Calculated properties

crystal & space group & system & method & result & experimental value \\
\hline
MgZn2O3 (magnesium zinc oxide) & #164 & - & HSE06 & computed E_gap 3.76 eV & MgZn2O3 (alloy, P63mc): band gap = 3.99 eV (film, optical transmission) \\
La4Al5Br2 (lanthanum aluminum bromide) & #65 & - & r²SCAN & absorption cross section per unit volume of a small sphere in water from 400 to 700 nm 22 μm²/μm³; absorption cross section per unit volume of a small sphere in water from 700 to 1350 nm 7.6 μm²/μm³ & - \\
orthorhombic CsClO4 & - & n-type carriers & HSE06 + SOC & largest ratio of power factor to scattering time at 300 K 3.0 ×10¹⁰ W/(m K² s); largest ratio of power factor to scattering time at 600 K 8.3 ×10¹⁰ W/(m K² s); largest ratio of power factor to scattering time at 900 K 15 ×10¹⁰ W/(m K² s) & - \\
Cs2AgAsSe4 & #2 & - & r2SCAN+rVV10 & As 4p orbital occupancy per atom 2.9; Se 4p orbital occupancy per atom 4.7; mean energy of the filled selenium 4p states measured from the valence band edge -1.87 eV & - \\
PdFeTe2 (palladium iron telluride) & #164 & - & r²SCAN & a-axis length 4.245 angstrom; cell length c 5.519 angstrom; density ρ 8.048 g/cc; average distance from each atom to its closest neighbor 2.773 angstrom; shortest interatomic distance d_min 2.759 angstrom & - \\
Sr6CuZn5 & Cmmm & - & r²SCAN & formation energy per atom -0.11 eV atom⁻¹ & - \\
BiInSeS2 & #11 & - & r2SCAN+rVV10 & G 20.1 GPa; Young's modulus 50.8 GPa; Poisson's ratio 0.27; density ρ 5.93 g/cc; bulk modulus B 34.2 GPa; elastic anisotropy (universal index) 1.2 & - \\
Fe-langasite Sr3Fe3TaSi2O14 & - & - & r2SCAN+U & m_h* (ab plane) 6.8 m_0; c-axis hole mass m_h,c 3.8 m_0 & - \\
UHg2 & P6/mmm & +1.2% biaxial strain in the (0001) plane & LDA & density of states within about 0.2 eV of the Fermi energy 1.839 states/eV per atom; mean magnitude of the group velocity on the Fermi surface 1.759 10⁵ m/s; spin polarization ratio near the Fermi energy 60.74 %; maximum local spin moment 2.484 μB & - \\
Zr5Ir intermetallic & #12 & - & r²SCAN & imaginary dielectric function ε_2 (interband only) at 0.5 eV 86; imaginary dielectric function ε_2 (interband only) at 0.75 eV 55; imaginary dielectric function ε_2 (interband only) at 1 eV 44; imaginary dielectric function ε_2 (interband only) at 1.25 eV 33; imaginary dielectric function ε_2 (interband only) at 1.5 eV 28; imaginary dielectric function ε_2 (interband only) at 2 eV 23 & - \\
Sc2VPO8 & #119 & - & r²SCAN & formation energy per atom -3.19 eV atom⁻¹ & - \\
La2MgIr2Al intermetallic & #72 & - & r²SCAN & single-crystal elastic constant C11 112 GPa; single-crystal elastic constant C12 62.5 GPa; single-crystal elastic constant C13 89.5 GPa; single-crystal elastic constant C22 89.8 GPa; single-crystal elastic constant C23 66.4 GPa; single-crystal elastic constant C33 109 GPa & - \\
SrMnTa2N4 (strontium manganese tantalum nitride) & #63 & - & r²SCAN & G 121 GPa; Young's modulus 304 GPa; Poisson's ratio 0.25; density ρ 9.76 g/cc; bulk modulus B 203 GPa; elastic anisotropy (universal index) 0.10 & - \\
BaSr2MoN4 (barium strontium molybdenum nitride) & #31 & - & r²SCAN & single-crystal elastic constant C44 28.6 GPa; single-crystal elastic constant C55 35.6 GPa; single-crystal elastic constant C66 13.3 GPa & - \\
Ca2HfPt4Si3 (calcium hafnium platinum silicide) & #115 & - & r²SCAN & absorption cross section per unit volume of a small sphere in water from 400 to 700 nm 18 μm²/μm³; absorption cross section per unit volume of a small sphere in water from 700 to 1350 nm 8.8 μm²/μm³ & - \\
CaAu2Se2 (calcium gold selenide) & #164 & - & PET-OMAD-S (machine-learned potential) & B_0 50 GPa & - \\
Ag4SF4 & #12 & - & r²SCAN & absorption cross section per unit volume of a small sphere in water from 400 to 700 nm 27 μm²/μm³; absorption cross section per unit volume of a small sphere in water from 700 to 1350 nm 20 μm²/μm³ & - \\
YPt2CuAl & I-4m2 & - & r²SCAN & unscreened Drude plasma energy 5.20 eV; minimum Drude plasma frequency over polarization directions 5.02 eV; lowest plasmon excitation energy 13.09 eV; plasmonic figure of merit −ε′/ε″ at 633 nm 0.59; total solar absorptance of an opaque surface 35 %; fraction of daylight transmitted by a 10-nm-thick film 35 % & - \\
ZnAlPS & #160 & n-type carriers & r2SCAN + SOC & largest ratio of power factor to scattering time at 300 K 10 ×10¹⁰ W/(m K² s); largest ratio of power factor to scattering time at 600 K 29 ×10¹⁰ W/(m K² s); largest ratio of power factor to scattering time at 900 K 56 ×10¹⁰ W/(m K² s) & - \\
BiIn3S4 (bismuth indium sulfide) & #9 & n-type carriers & HSE06 + SOC & thermopower at 600 K for a doping level of 1e+18 cm⁻³ -428 μV/K; thermopower at 600 K for a doping level of 1e+19 cm⁻³ -235 μV/K; thermopower at 600 K for a doping level of 1e+20 cm⁻³ -85 μV/K & - \\
Fe4Te3SeS4 & #8 & - & PBEsol+DMFT & max. long-lived d moment (PM state) 0.455 μB; maximum instantaneous local moment of a d shell 1.714 μB; mass enhancement m*/m 1.365 & - \\
Dy5Co2B6 (dysprosium cobalt boride) & #166 & - & r²SCAN & electron population outside the atomic regions per formula unit 0.42 & - \\
ZrSn3S7Se & #6 & nanosheet, 1L nanosheet & HLE17 & conduction band minimum below the vacuum level 7.05 eV & - \\
TiNbSb (titanium niobium antimonide) & #62 & - & PBEsol & density of states within about 0.4 eV of the Fermi energy 0.614 states/eV per atom; G_H 60.69 GPa; VRH-averaged elastic modulus E 158.6 GPa; energy relative to the I4mm phase -14.20 meV atom⁻¹; ν (Hill average) 0.306; polycrystalline longitudinal elastic wave velocity v_l 5.288 km s⁻¹ & - \\